r²SCAN gives Fe1 Si3 (space group P2₁/m, No. 11) (remark: metallic, and in good metals electrons carry most of the heat) a B/G of 1.46, a longitudinal speed of sound of 8.34 km/s, a transverse wave speed cT of 4.99 km/s, a mean sound velocity vm of 5.52 km/s, a Debye temperature of 688 K and a κph,min of 1.8 W m-1 K-1.
r²SCAN gives MnCoGa2 (space group P4/mmm) a number of 4p electrons per gallium atom in filled states of 2.4 and a centroid of the occupied Ga 4p PDOS (EF = 0) of -4.25 eV.
r²SCAN gives Au4 Sr2 Zn5 (space group Fmmm, No. 69) a minimum Au–Zn interatomic distance of 2.59 Å and a minimum Sr–Au interatomic distance of 3.24 Å.
r2SCAN + SOC predicts that electrons as charge carriers in O1 Pb1 Yb3 (space group Pm3̄m, No. 221) (remark: The undoped crystal's own electrons and holes change the coefficient by 10 μV/K or more up to 10²¹ per cm³ at 300 K, up to 10²¹ at 600 K and up to 10²¹ at 900 K, and the second set's often at heavier doping and lower temperature too. Those values hang on the overlap, and on giving electrons and holes the same relaxation time. r2SCAN can close a real gap) has a peak relaxation-time-normalized power factor at 300 K of 9.7 ×10¹⁰ W/(m K² s), a peak relaxation-time-normalized power factor at 600 K of 32 ×10¹⁰ W/(m K² s) and a peak relaxation-time-normalized power factor at 900 K of 74 ×10¹⁰ W/(m K² s).
In the lab, HfSi (Pnma) shows a = 6.889, b = 3.772, c = 5.223 Å (diffraction, on the paper's own axes). optB88-vdW gives FeB-type HfSi (space group Pnma, No. 62) a lattice parameter a of 6.915 Å, a b lattice parameter of 3.789 Å and a c of 5.249 Å.
r2SCAN+U and HSE06 gives Hf1 Mn1 O12 S3 (space group R3c, No. 161) a frequency of the strongest IR mode of 965 cm⁻¹, an IR intensity of the most intense mode of 3008 km/mol, a combined IR intensity of all vibrational modes of 16101 km/mol and a wavenumber of the highest-lying longitudinal polar phonon of 1316 cm⁻¹.
r²SCAN gives Ag6 Ga4 Mg1 (space group P6̄m2, No. 187) a zz component of the Mg electric-field-gradient tensor in its principal axis system of -0.19 ×10²¹ V/m², an electric field gradient asymmetry η at the magnesium nucleus of 0.00, a magnitude of e²qQ/h at the Mg site of 0.930 MHz and a max. NQR freq. (Mg) of 0.279 MHz.
r2SCAN+rVV10 gives C₁₂H₈N₂O₅ (space group C2/c, No. 15) an avg. Bader charge (C) of 0.13 e, an avg. Bader charge (H) of 0.13 e, an avg. Bader charge (O) of -0.64 e and an avg. Bader charge (N) of 0.33 e.
HSE predicts that the (010) surface of CdZn3S3Te (space group Cm) (4.0 Å film) has a surface energy per unit area of 0.16 J/m².
r2SCAN+U and HSE06 gives Mg2 Ni1 O8 Ta2 (space group C2/c, No. 15) an electronic contribution to the dielectric constant of 3.90, an ionic permittivity of 9.51, an optical index n of 1.97, a birefringence Δn of 0.068, a R (below Eg) of 0.107 and an electronic polarisability of 16.7 Å³ per formula unit.
r²SCAN gives As1 Sb2 Zr6 (space group Amm2, No. 38) a number of 4s electrons per arsenic atom in filled states of 1.4, a centroid of the occupied As 4s PDOS (EF = 0) of -12.29 eV, a number of 4p electrons per arsenic atom in filled states of 3.6 and a centroid of the occupied As 4p PDOS (EF = 0) of -4.48 eV.
r2SCAN+rVV10 with HSE06 band edges gives a film of tin dioxide (100) (P4₂/mnm) on barium telluride (100) (Fm3̄m) a valence band offset ΔEv (positive if lower in BaTe) of -2.24 eV and a conduction band offset ΔEc (positive if lower in BaTe) of -1.44 eV.
GGA-PBEsol predicts that a (010) slab of Hf1 Mn2 O8 W1 (space group Cmmm, No. 65) (7.0 Å film) (remark: not the ground state) has a surface EA of 5.43 eV.
r²SCAN gives the (001) surface of Ba3SrMo4O16 (space group P1) (ending in Ba over O and O, from the bulk band edges) a surface ionization potential of 5.75 eV.
Measurements on Bi2O3 (P21/c) find a formation enthalpy of -574 kJ/mol (monoclinic, 298 K). r2SCAN+U gives alpha-Bi2O3 (space group P21/c) a formation energy from the elements of -1.37 eV per atom.
r²SCAN gives O3 Sc1 Y1 (space group P6₃cm, No. 185) (at 600 K) a κL ∥ a (within one 100 nm grain) of 4.4 W m-1 K-1, a phonon thermal conductivity in the b direction inside one 100 nm grain of 4.4 W m-1 K-1 and a c-axis lattice thermal conductivity of a single 100 nm grain of 3.8 W m-1 K-1.
r²SCAN gives the (F_O + Oᵢ) complex in Hf1 O4 Zr1 (space group Pc, No. 7) (an ordered alloy) (remark: the host may rearrange around F_O–O_i(-3)) an Eb (energy released on pairing) for F_O′ + Oᵢ′′ ⇌ (F_O–Oᵢ)′′′ of 1.07 eV.
In experiments on SiC (α, P63mc), the electron mass is 0.6 m_e (averaged effective mass). r²SCAN gives 27R-SiC an electron effective mass m* of 0.44 m0.
RPBE against the same structure relaxed again predicts that Mg1 O6 Ta2 (space group P4₂/mnm, No. 136) (compare: structure) has a RPBE energy above the lower-energy polymorph in the attempt's report of 9 meV/atom.
r²SCAN gives Gd2 H3 O3 Y1 (space group Imm2, No. 44) a shear modulus of elasticity of 76 GPa and a Young's modulus E of 191 GPa.
HSE gives KLiY2Se4 (space group Cmcm) a calculated minimum direct energy gap of 2.49 eV, a calculated band gap with SOC of 2.18 eV and a calculated smallest direct gap including spin–orbit coupling (SOC) of 2.46 eV.
HSE gives Mg2HgS3 (space group Cmc21) a calculated bandgap energy of 3.03 eV.
r²SCAN gives H3 O13 P3 Zr2 (space group C2, No. 5) a number of 2p electrons per oxygen atom in filled states of 5.0 and an occupied O 2p band centre relative to the VBM of -2.88 eV.
r²SCAN gives Au3 Ga1 Ni2 Zn2 (space group P4/mmm, No. 123) a volumetric mass density of 13.33 g/cm³, an E_coh per atom of 3.38 eV per atom and a D(EF) of 0.359 per eV per atom.
GGA-PBEsol gives Mo2 O8 V1 W1 (space group P2/m, No. 10) a V/N of 10.5 Å³ per atom.
LDA (VWN) gives Ba1 Bi2 Na2 Sr1 (space group P4̄m2, No. 115) a hole effective mass (harmonic mean over directions) of 0.957 m0.
r²SCAN predicts that Ac1 F1 I2 (space group R3m, No. 160) has an electronic band gap at the r2SCAN level without SOC of 3.80 eV.
WC gives InGa2N2As (space group Cm) (remark: doubtful: it includes the strain energy of another functional's geometry) an excess enthalpy over a mechanical mixture of Imm2 In₃N₂As and Imm2 Ga₃N₂As of 0.490 meV/atom.
r2SCAN+U gives Bi1 Fe1 O6 Sr2 (space group Fm3̄m, No. 225) a zz component of the O electric-field-gradient tensor in its principal axis system of 10.9 ×10²¹ V/m², an electric field gradient asymmetry η at the oxygen nucleus of 0.00, a magnitude of e²qQ/h at the O site of 6.76 MHz and a max. NQR freq. (O) of 2.03 MHz.
r2SCAN + SOC predicts that electrons as charge carriers in Ge1 In7 O8 Rh1 (space group F4̄3m, No. 216) has a Seebeck coefficient α for a doping density of 1e+18/cm³ at 600 K of -367 μV K⁻¹, a Seebeck coefficient α for a doping density of 1e+19/cm³ at 600 K of -183 μV K⁻¹ and a Seebeck coefficient α for a doping density of 1e+20/cm³ at 600 K of -61 μV K⁻¹.
v2-sregTM gives In2 P1 Sb1 (space group R3m, No. 160) (at 3 GPa) a calculated bandgap energy of 0.00 eV.
r²SCAN gives Ag1 Au4 Ba1 Sn2 (space group R3̄m, No. 166) a hyperbolic window width of 0.11 eV and an average imaginary part of the interband relative permittivity (800–2500 nm) of 43.